{"formula": "glassy TeO (atomic ratio Te:O = 33.3:66.7)", "case": "vanadium substituting for tellurium", "xc": "HSE06 hybrid DFT", "remark": "this method missed its lab check; a learned potential made the glass; only 3 of 6 sites gave a value", "standard deviation over sites of the vertical level above valence band (charge +1 to 0) [eV]": 0.26}
{"formula": "Ba3MoS6", "sg": "C2/m", "xc": "DFT (PBEsol)", "formation energy [eV/atom]": -1.3}
{"formula": "A15 Zr₃Hg", "xc": "r2SCAN meta-GGA", "permittivity at 633 nm (ε1)": -14, "permittivity at 633 nm (ε2)": 22}
{"formula": "plumbous iodide", "sg": "P6₃mc", "xc": "r2SCAN+rVV10", "hole mass (in the ab plane) [m_e]": 1.4, "hole mass (along c) [m_e]": 0.81}
{"formula": "aluminium nitride", "case": "lithium substituting for aluminum complexed with silicon substituting for aluminum (Li(Al)–Si(Al))", "xc": "HSE06 hybrid DFT", "binding energy (positive if they attract) (Li_Al(0) + Si_Al(+1) → Li_Al–Si_Al(+1)) [eV]": 0.36, "binding energy (positive if they attract) (Li_Al(-1) + Si_Al(+1) → Li_Al–Si_Al(0)) [eV]": 0.80, "binding energy (positive if they attract) (Li_Al(-2) + Si_Al(+1) → Li_Al–Si_Al(-1)) [eV]": 1.26}
{"formula": "interface of Al₀.₁₂₅Ga₀.₈₇₅Sb with cadmium selenide grown on Al₀.₁₂₅Ga₀.₈₇₅Sb(110)", "xc": "HSE06 + spin-orbit coupling", "remark": "this method failed a lab check: barrier for electrons", "electron barrier from the first layer into the second [eV]": -0.778}
{"formula": "Hf2Se3", "sg": "Cc", "xc": "r2SCAN meta-GGA", "elongation of the equilibrium shape": 1.12, "flatness of the equilibrium shape": 1.045, "share of the equilibrium shape on its main form of face [%]": 20, "mean surface energy of the equilibrium shape [J/m²]": 0.71, "formation energy of a 5 nm particle [eV per atom]": -1.318, "sphericity of the equilibrium shape": 0.93}
{"formula": "Zn₂InPN₄", "sg": "Pmn2₁", "case": "electrons", "xc": "HSE06 + spin-orbit coupling", "Seebeck coefficient at 300 K (doping 1e+18 per cm³) [μV/K]": -334, "Seebeck coefficient at 300 K (doping 1e+19 per cm³) [μV/K]": -152, "Seebeck coefficient at 300 K (doping 1e+20 per cm³) [μV/K]": -42}
{"formula": "marcasite-type OsP2", "sg": "Pnnm", "xc": "r2SCAN shifted to the HSE06 gap", "calculated onset above band gap [eV]": 0.40, "onset of direct absorption at 10 per μm [eV]": 2.31, "direct absorption at 589 nm [per μm]": 8.0, "efficiency of an ideal solar cell 0.5 μm thick by direct absorption [%]": 19.4}
{"formula": "Zr₄Zn", "sg": "I4/m", "xc": "r2SCAN meta-GGA", "plasma frequency [eV]": 3.23, "rms Fermi velocity [×10⁵ m/s]": 3.09, "resistivity times mean free path [×10⁻¹⁶ Ω m²]": 15.9, "lowest plasma frequency [eV]": 3.18, "highest plasma frequency [eV]": 3.32, "resistivity times mean free path along best axis [×10⁻¹⁶ Ω m²]": 14.3}
{"formula": "CsRbGd2Te4", "sg": "P-6m2", "xc": "r2SCAN+rVV10", "volume [Å³/atom]": 38}
{"formula": "LiH3O2", "sg": "C2/m", "case": "neutral H vacancy (site 2 of 2), 48-atom cell", "xc": "HSE06+D3", "remark": "doubtful: two programs disagree under rVV10", "largest spin moment on one atom [μB]": 0.599}
{"formula": "ordered NaSn₀.₅Si₀.₅S₂", "sg": "Pmn2₁", "xc": "r2SCAN+rVV10", "mean Bader charge (Na) [e]": 0.86, "mean Bader charge (Sn) [e]": 1.03, "mean Bader charge (Si) [e]": 2.68, "mean Bader charge (S) [e]": -1.36}
{"formula": "monoclinic Bi₂In₄S₉ (101) deposited on orthorhombic tantalum(V) nitride (001)", "xc": "r2SCAN+rVV10", "work of separation [J/m²]": 1.04, "shortest distance across [Å]": 2.53, "interface dipole [eV]": -0.198}
{"formula": "YCu3S3", "sg": "R-3", "xc": "r2SCAN meta-GGA", "bulk over shear modulus": 2.18, "longitudinal sound speed [km/s]": 5.14, "transverse sound speed [km/s]": 2.75, "mean sound speed [km/s]": 3.07, "Debye temperature [K]": 352, "minimum lattice thermal conductivity [W/(m K)]": 0.88}
{"formula": "Sc₂Pd₃Pt₃", "sg": "Pmmm", "xc": "r2SCAN meta-GGA", "states at Fermi level with spin-orbit coupling [per eV per atom]": 0.74}
{"formula": "nickel(II) molybdate", "sg": "Cmcm", "xc": "HSE06 hybrid DFT", "electronic permittivity": 3.88, "refractive index": 1.97, "birefringence": 0.099, "reflectance below the gap": 0.107, "electronic polarisability [Å³ per formula unit]": 8.89}
{"formula": "La₃CuGeSe₇", "sg": "P6₃", "xc": "AM05", "volume [Å³/atom]": 25, "lab value": "volume = 25.46 Å³/atom (diffraction)"}
{"formula": "CaLaCuSn", "sg": "F-43m", "xc": "r2SCAN meta-GGA", "formation energy [eV/atom]": -0.5}
{"formula": "LiAgO", "sg": "I4/mmm", "xc": "r2SCAN shifted to the HSE06 gap", "calculated onset above band gap [eV]": 0.99, "onset of direct absorption at 10 per μm [eV]": 3.86, "direct absorption at 589 nm [per μm]": 0.00, "efficiency of an ideal solar cell 0.5 μm thick by direct absorption [%]": 1.7}
{"formula": "YCuSe₂", "sg": "R-3m", "xc": "HSE06 hybrid DFT", "calculated band gap [eV]": 2.6}
{"formula": "Pb₂CGe", "sg": "R3m", "xc": "DFT (PBEsol)", "volume [Å³/atom]": 25}
{"formula": "Ti₁₂AuGa₃", "sg": "Pmmm", "xc": "r2SCAN meta-GGA", "remark": "metallic, and in good metals electrons carry most of the heat", "bulk over shear modulus": 1.61, "longitudinal sound speed [km/s]": 5.97, "transverse sound speed [km/s]": 3.48, "mean sound speed [km/s]": 3.86, "Debye temperature [K]": 454, "minimum lattice thermal conductivity [W/(m K)]": 1.1}
{"formula": "FeAlSi", "sg": "I4mm", "xc": "r2SCAN meta-GGA", "resistivity times mean free path along worst axis [×10⁻¹⁶ Ω m²]": 98.2}
{"formula": "V2PdN", "sg": "Pmmn", "xc": "r2SCAN meta-GGA", "magnetic moment [μB/atom]": 0.0}
{"formula": "Mg₂NiIn₈", "sg": "P4/mmm", "xc": "r2SCAN meta-GGA", "plasma frequency [eV]": 6.73, "rms Fermi velocity [×10⁵ m/s]": 9.73, "resistivity times mean free path [×10⁻¹⁶ Ω m²]": 11.4, "lowest plasma frequency [eV]": 6.05, "highest plasma frequency [eV]": 7.05, "resistivity times mean free path along best axis [×10⁻¹⁶ Ω m²]": 10.7}
{"formula": "Ni₃Zn", "sg": "I4/mmm", "xc": "DFT (PBEsol)", "density of states within about 0.2 eV of the Fermi level [states/eV per atom]": 0.983, "spin polarisation near the Fermi level [%]": -48.18, "largest spin moment on one atom [μB]": 0.351, "magnetocrystalline anisotropy (positive for an easy axis) [meV/atom]": -0.005, "magnetocrystalline anisotropy per volume (positive for an easy axis) [MJ/m³]": -0.079, "orbital moment of the most magnetic element [μB]": 0.023}
{"formula": "Sr₂Cu₂MgO₂Se₂", "sg": "I4/mmm", "xc": "r2SCAN meta-GGA", "lattice constant a [Å]": 4.060, "lattice constant c [Å]": 18.29, "density [g/cm³]": 5.688, "mean distance to the nearest neighbour [Å]": 2.367}
{"formula": "TiMoPt₂", "sg": "Pmma", "xc": "r2SCAN meta-GGA", "volume [Å³/atom]": 15}
{"formula": "chalcostibite copper antimony disulphide", "case": "palladium substituting for copper (Pd(Cu)), substituted fraction x = 1/8", "xc": "PET-OMat-S (machine-learned potential)", "substitution energy [eV]": 0.7}
{"formula": "Li₇SbO₆", "sg": "P1", "xc": "r2SCAN shifted to the HSE06 gap", "refractive index at long wavelengths": 1.71, "electronic permittivity": 2.91, "refractive index at 589 nm": 1.73, "birefringence at long wavelengths": 0.012, "birefringence at 589 nm": 0.013, "Abbe number": 52}
{"formula": "Ba₄ScNb₃O₁₂", "sg": "Im-3m", "xc": "r2SCAN meta-GGA", "interband ε2 (0.5 eV)": 0.96, "interband ε2 (0.75 eV)": 0.16, "interband ε2 (1 eV)": 0.95, "interband ε2 (1.25 eV)": 1.3, "interband ε2 (1.5 eV)": 0.77, "interband ε2 (2 eV)": 0.19}